First-principles data

PuBr<sub>2</sub> [No. 164] by DFT-HSE06 -> theoretical E<sub>g</sub> 0.00 eV
tetragonal yttrium oxyfluoride [No. 129] by DFT-r2SCAN -> average volume per atom 13.7 A^3/atom [measured: YOF (R-3m): volume 13.10 Å³/atom (diffraction)]
Ge<sub>2</sub>STe [No. 9] by DFT-r2SCAN -> theoretical largest gap near E<sub>F</sub> 0.472 eV, theoretical HOMO-LUMO gap 0.472 eV
Ca<sub>2</sub>Pd<sub>3</sub>As<sub>3</sub> [No. 71] by DFT-r2SCAN -> interband ε<sub>2</sub> at 0.5 eV 34, interband ε<sub>2</sub> at 0.75 eV 36, interband ε<sub>2</sub> at 1 eV 22, interband ε<sub>2</sub> at 1.25 eV 17, interband ε<sub>2</sub> at 1.5 eV 15, interband ε<sub>2</sub> at 2 eV 12
PdGeS [No. 29], thallium replacing germanium (TlGe), site fraction 1/8 by SevenNet-0 (machine-learned potential) -> substitution energy E<sub>sub</sub> 0.68 eV
zircon-type scandium vanadate by DFT-r2SCAN -> effective hole mass parallel to the ab plane 3.0 m_0, hole effective mass along c 6.0 m_0
CuMnSb<sub>2</sub>Se<sub>5</sub> [No. 36] by r²SCAN+rVV10 -> absolute local spin moment on Mn including SOC 4.01 μB, net spin magnetic moment including spin–orbit interaction 4.03 μB per formula unit
SrZrO<sub>3</sub>/Y<sub>0.5</sub>Bi<sub>0.5</sub>LuO<sub>3</sub> interface grown on Ca<sub>0.5</sub>Pb<sub>0.5</sub>SnO<sub>3</sub>(001) by a dielectric-dependent hybrid with spin–orbit coupling (remark: this method failed a lab check: barrier for electrons) -> CBM of Y<sub>0.5</sub>Bi<sub>0.5</sub>LuO<sub>3</sub> relative to SrZrO<sub>3</sub> -0.138 eV
W<sub>3</sub>Te<sub>2</sub>Se<sub>4</sub> [No. 187], rhenium replacing tungsten (ReW), Wyckoff position 1a (0, 0, 0) by r²SCAN+rVV10 with HSE06 band edges -> transition level ε(+1/0) measured from the VBM 1.04 eV, donor ionization energy (+1/0) 0.05 eV
palladium phosphide sulfide [No. 60], (100) face, outermost layer S, subsurface Pd by r²SCAN+rVV10 -> isotropic surface stress f (tensile positive) 0.2 N/m
ZnIn<sub>2</sub>SnAs<sub>4</sub> [No. 121] by r²SCAN with spin–orbit coupling (remark: The undoped crystal's own electrons and holes change the coefficient by 10 μV/K or more up to 10¹⁸ per cm³ at 300 K, up to 10¹⁹ at 600 K and up to 10¹⁹ at 900 K, and the second set's often at heavier doping and lower temperature too. Those values, of which some even have their sign reversed, hang on the gap, and on giving electrons and holes the same relaxation time. r2SCAN usually makes a gap too narrow. HSE06 gives these bands a gap of 0.49 eV) -> intrinsic S<sub>aa</sub>(300 K) -194 μV/K, intrinsic S<sub>aa</sub>(600 K) -114 μV/K, intrinsic S<sub>aa</sub>(900 K) -87 μV/K, intrinsic c-axis thermopower at 300 K -190 μV/K, intrinsic c-axis thermopower at 600 K -110 μV/K, intrinsic c-axis thermopower at 900 K -83 μV/K
HgBe<sub>3</sub>I<sub>4</sub>Br<sub>4</sub> [No. 9] by DFT-r2SCAN -> formation energy per atom -0.81 eV atom⁻¹
V<sub>3</sub>Rh/Si(110) Schottky contact by DFT-r2SCAN -> specific interface energy γ<sub>i</sub> 0.34 J/m2
Tb<sub>3</sub>Ni<sub>6</sub>Ge<sub>2</sub> [No. 229], (110) face by RPBE -> RPBE ΔE<sub>ads</sub>(*H) -1.01 eV, RPBE ΔE<sub>ads</sub>(*Cl) -2.51 eV, RPBE adsorption energy of H relative to that of Cl 1.51 eV
U<sub>4</sub>Os<sub>7</sub>Si<sub>6</sub> [No. 229] by DFT-r2SCAN -> formation energy per atom -0.61 eV atom⁻¹
Ca<sub>2</sub>Au<sub>6</sub>Si<sub>3</sub> [No. 189] by DFT-r2SCAN -> ħω_p (intraband, unscreened) 4.32 eV, lowest unscreened intraband plasma energy over electric-field directions 3.47 eV, lowest plasmon energy 11.72 eV, plasmonic quality factor −ε<sub>1</sub>/ε<sub>2</sub> at 633 nm 0.36, α<sub>s</sub> (opaque sample) 37 %, VLT (10 nm film) 28 %
Ba2MgO2Cl2 [I4/mmm] by r²SCAN shifted to the HSE06 gap -> ordinary refractive index at 589 nm 1.84, refractive index along the c axis at 589 nm 1.89
HfMo<sub>2</sub>N<sub>3</sub> [No. 182], (10-10) face, 13.0 Å thick by rMS-RPBEl (remark: doubtful: the differences between the cells may be largely numerical noise or rounding) -> WF 3.16 eV
LaNiGe [No. 109] by DFT-r2SCAN -> elastic shear modulus 34 GPa, elastic modulus (E) 90 GPa
C12H13N3O4 [Cc] by r²SCAN+rVV10 -> average net Bader charge per C atom 0.19 e, average net Bader charge per H atom 0.19 e, average net Bader charge per O atom -0.74 e, average net Bader charge per N atom -0.61 e
AgGaTeSe [No. 24] by the study of doping limits (r²SCAN+rVV10, against HSE06's band edges) -> CBM energy minus n-type Fermi-level pinning energy 0.45 eV, lowest Fermi level attainable by p-type doping, referenced to the VBM -0.07 eV, minimum of the electron and hole doping limits -0.07 eV
Li<sub>2</sub>SiSe<sub>3</sub> [No. 9] by DFT-r2SCAN -> minimum optical phonon frequency ω<sub>min</sub> at the Γ point (imaginary modes negative) 60.63 1/cm, average high-frequency dielectric constant 4.688, n<sub>∞</sub> (orientational average) 2.165
SnBi<sub>3</sub>Sb<sub>4</sub> [No. 38] by r²SCAN+rVV10 -> average volume per atom 32.0 A^3/atom
YCo<sub>2</sub>NiGa<sub>4</sub> [No. 166] by SevenNet-l3i5 (machine-learned potential) -> K<sub>0</sub> 108 GPa
Ca<sub>4</sub>Ta<sub>2</sub>O<sub>9</sub> [No. 165] by DFT-r2SCAN -> average net Bader charge per Ca atom 1.59 e, average net Bader charge per Ta atom 2.96 e, average net Bader charge per O atom -1.37 e
Fe2IrPt6 [Fmmm] by DFT-r2SCAN -> average volume per atom 14.6 A^3/atom
KAuSe<sub>2</sub> [No. 127] by r²SCAN+rVV10 -> splitting of the top two valence bands 0.42 eV
Pt2SnO6 [C2/m] by r²SCAN+rVV10 -> d<sub>NN</sub>(Pt–O) 2.02 Å, d<sub>NN</sub>(Sn–O) 2.08 Å
Ce3NdY2N6 [C2/m] by DFT-r2SCAN -> average volume per atom 15.9 A^3/atom
MnAu<sub>6</sub>Sn [No. 12] by DFT-r2SCAN -> average volume of manganese atoms by Bader partitioning 11.3 Å³, average volume of gold atoms by Bader partitioning 19.2 Å³, average volume of tin atoms by Bader partitioning 17.1 Å³
Bi<sub>2</sub>ZrO<sub>5</sub> [No. 62] by DFT-r2SCAN -> pressure dependence ∂ν<sub>i</sub>/∂P of the highest-frequency vibration 2.3 cm-1/GPa, Grüneisen constant of the highest-frequency vibration 0.38, K<sub>0</sub> 101 GPa
Ba3CaGe2 [Ibam], electrons by r²SCAN with spin–orbit coupling (remark: The undoped crystal's own electrons and holes change the coefficient by 10 μV/K or more up to 10¹⁸ per cm³ at 300 K, up to 10¹⁹ at 600 K and up to 10²⁰ at 900 K, and the second set's often at heavier doping and lower temperature too. Those values hang on the gap, and on giving electrons and holes the same relaxation time. r2SCAN usually makes a gap too narrow. HSE06 gives these bands a gap of 0.33 eV) -> maximum power factor divided by relaxation time at 300 K with a Seebeck coefficient magnitude of at least 100 μV/K 2.3 ×10¹⁰ W/(m K² s), maximum power factor divided by relaxation time at 600 K with a Seebeck coefficient magnitude of at least 100 μV/K 6.2 ×10¹⁰ W/(m K² s), maximum power factor divided by relaxation time at 900 K with a Seebeck coefficient magnitude of at least 100 μV/K 16 ×10¹⁰ W/(m K² s)